DFT-r2SCAN predicts that BiTe [No. 225] (+1.5% isotropic strain within the (001) plane) has a volume per atom of 34.7 Å^3/atom. Experimentally, unstrained BiTe (Fm-3m) has a volume of 33.85 Å³/atom (diffraction).
optPBE-vdW gives GeMgO₄Rb₂ [No. 82] a volume per atom of 17.2 Å^3/atom.
DFT-r2SCAN predicts that CuSnAsTe [R3m] has a volume per atom of 27.2 Å^3/atom.
DFT-r2SCAN gives As₂Ga₇P₂Sb₃ [No. 160] a volume per atom of 24.6 Å^3/atom.
DFT-HSE06 predicts that BMg₃N₃ [No. 185] has a volume per atom of 12.4 Å^3/atom. In the lab, BMg3N3 (P63/mmc) shows a volume of 12.46 Å³/atom (diffraction).
DFT-r2SCAN predicts that Ge₂LaMn₂N [No. 65] has a volume per atom of 16.0 Å^3/atom.
DFT-PBEsol predicts that Ag₂Si₄TiZr [No. 99] has a volume per atom of 15.7 Å^3/atom.
rev-vdW-DF2 gives Sc2S3 [P-3m1] a volume per atom of 21.4 Å^3/atom.
r²SCAN+rVV10 predicts that Cl₃NaZn [No. 15] has a volume per atom of 24.9 Å^3/atom.
PBEsol+D3 predicts that SSeSi [No. 46] has a volume per atom of 24.7 Å^3/atom.
DFT-r2SCAN predicts that Ce2GaNbN5 [Cmc21] has a volume per atom of 12.6 Å^3/atom.
r²SCAN+U predicts that Br₂Cs₂I₄Pu [No. 12] has a volume per atom of 44.9 Å^3/atom.
MACE-MPA-0 (machine-learned potential) gives Cu₄Hg₅Mn [No. 123] (+2.4% isotropic strain within the (001) plane) a volume per atom of 17.2 Å^3/atom.
DFT-r2SCAN predicts that IrTiZn [No. 62] has a volume per atom of 14.7 Å^3/atom.
DFT-HSE06 gives In2Ga2PSbN2 [Pm] a volume per atom of 19.2 Å^3/atom.
DFT-r2SCAN gives Ba2Sr3Al5Sn [P-6m2] a volume per atom of 30.4 Å^3/atom.
rVV10 predicts that InLiS₂ [No. 33] has a volume per atom of 23.1 Å^3/atom. When it is measured, the volume is 22.43 Å³/atom (diffraction).
TM gives BiPSc₂ [No. 194] (1.5 GPa) a volume per atom of 21.6 Å^3/atom.
optB88-vdW gives AsLaRu₂Si [No. 107] (-0.5% isotropic strain within the (001) plane) a volume per atom of 18.5 Å^3/atom.
DFT (LDA) predicts that I [No. 13] (-2% isotropic strain within the (001) plane) has a volume per atom of 37.6 Å^3/atom. Experiment gives unstrained I (Cmce) a volume of 42.63 Å³/atom (diffraction).
r²SCAN+rVV10 gives Na₅SbSe₈W [No. 81] a volume per atom of 26.9 Å^3/atom.
DFT-HSE06 predicts that Tm2GeO5 [P21/c] has a volume per atom of 12.9 Å^3/atom.
DFT (LDA) predicts that Ag₄SrZn [No. 187] (+2% isotropic strain within the (0001) plane) has a volume per atom of 20.1 Å^3/atom.
DFT-r2SCAN predicts that AgMgSi₂Sr [No. 119] has a volume per atom of 21.1 Å^3/atom.